Simulation summary

tetragonal Al₃AgIrCo (I4/mmm, No. 139); PET-OMat-S (machine-learned potential) (remark: without LO-TO splitting); highest optical phonon frequency at Γ: 364 cm^-1
2H-silicon carbide, sheared by +1.5% between the [11̄00] and [112̄0] axes; r²SCAN+D4 (remark: without LO-TO splitting); highest optical phonon frequency at Γ: 852 cm^-1; vs measured: unstrained SiC (3C (zinc blende), F-43m): highest zone-centre phonon = 797.5 cm⁻¹ (292 K, FTIR reflectance)
tetragonal Au₄KRbP₂ (I4̄, No. 82); PBEsol (remark: without LO-TO splitting); highest optical phonon frequency at Γ: 467 cm^-1
BaGd2Si3O10 (P21/m); r2SCAN (remark: without LO-TO splitting); highest optical phonon frequency at Γ: 1052 cm^-1
monoclinic SnBaSiS₄ (P2₁/m, No. 11); r²SCAN+rVV10 (remark: has imaginary modes; without LO-TO splitting); highest optical phonon frequency at Γ: 546 cm^-1
Pt3S8 (R-3); r2SCAN (remark: without LO-TO splitting); highest optical phonon frequency at Γ: 485 cm^-1
hexagonal Zn₄YMg (P6/mmm, No. 191); MACE-MPA-0 (machine-learned potential) (remark: without LO-TO splitting); highest optical phonon frequency at Γ: 199 cm^-1
orthorhombic SrBa₂O₃ (Immm, No. 71); MACE-MPA-0+D3(BJ) (machine-learned potential) (remark: without LO-TO splitting); highest optical phonon frequency at Γ: 314 cm^-1
orthorhombic SnDy₂S₅ (Pbam, No. 55); r2SCAN (remark: without LO-TO splitting); highest optical phonon frequency at Γ: 349 cm^-1
Na4Al3Si3O12Cl (P-43n); r2SCAN (remark: without LO-TO splitting); highest optical phonon frequency at Γ: 1080 cm^-1
orthorhombic PbSc₂Sb (Cmcm, No. 63); PBEsol (remark: without LO-TO splitting); highest optical phonon frequency at Γ: 229 cm^-1
Ni3In2Au (P6/mmm); PBEsol (remark: without LO-TO splitting); highest optical phonon frequency at Γ: 247 cm^-1